DFT results

crystal  space group  method  result  experiment
CaNi3(P2O7)2  P21/c  r2SCAN+U  gap slope with pressure 15.7 meV/GPa; computed gap slope with log volume -1.71 eV; computed least direct gap slope with log volume -1.44 eV; log moment slope with log volume 0.00; hydrostatic bulk modulus 109 GPa  -
C27H34N6RuSi3  R3  r2SCAN+rVV10  gap slope with pressure -57.1 meV/GPa; computed gap slope with log volume 0.53 eV; computed least direct gap slope with log volume 0.49 eV; hydrostatic bulk modulus 9.2 GPa  -
CsK2Au3Bi2  R-3m  r2SCAN+rVV10  gap slope with pressure -102 meV/GPa; computed gap slope with log volume 2.30 eV; hydrostatic bulk modulus 22.5 GPa  -
cubic perovskite strontium germanate  -  r2SCAN meta-GGA  gap slope with pressure 68.9 meV/GPa; computed gap slope with log volume -13.3 eV; computed least direct gap slope with log volume -13.4 eV; hydrostatic bulk modulus 193 GPa  bulk modulus 194 GPa (powder X-ray diffraction in a diamond anvil cell)
Sr2GeO4 (strontium orthogermanate)  Ama2  r2SCAN meta-GGA  gap slope with pressure 37.8 meV/GPa; computed gap slope with log volume -2.84 eV; computed least direct gap slope with log volume -2.84 eV; hydrostatic bulk modulus 75.3 GPa  -
CsCuAlF6  Pnma  r2SCAN meta-GGA  gap slope with pressure 21.4 meV/GPa; computed gap slope with log volume -1.07 eV; computed least direct gap slope with log volume -1.07 eV; log moment slope with log volume -0.05; hydrostatic bulk modulus 50.0 GPa  -
Bi3SbS6  P21/m  r2SCAN+rVV10  gap slope with pressure 20.5 meV/GPa; computed gap slope with log volume -0.66 eV; computed least direct gap slope with log volume -0.11 eV; hydrostatic bulk modulus 32.4 GPa  -
Ti3O5  P1  r2SCAN+U  gap slope with pressure -14.9 meV/GPa; computed gap slope with log volume 2.67 eV; computed least direct gap slope with log volume 2.35 eV; log moment slope with log volume 0.32; hydrostatic bulk modulus 179 GPa  -